NdSbTe (P4/nmm): theory against experiment

### Lattice constant a
| source | value | notes |
|---|---|---|
| PBEsol | 4.311 Å | calculated |
| measured | 4.312 Å | - |

### Lattice constant c
| source | value | notes |
|---|---|---|
| PBEsol | 9.163 Å | calculated |
| measured | 9.371 Å | - |

### Heat capacity at 300 K
| source | value | notes |
|---|---|---|
| PBEsol, quasi-harmonic to first order, at constant pressure, with the electrons' part, if any | 75 J/(K mol NdSbTe) | calculated |
| measured | 74.01 J/(mol K) | heat capacity, tetragonal ZrSiS-type, single crystal, 295 K, relaxation calorimetry |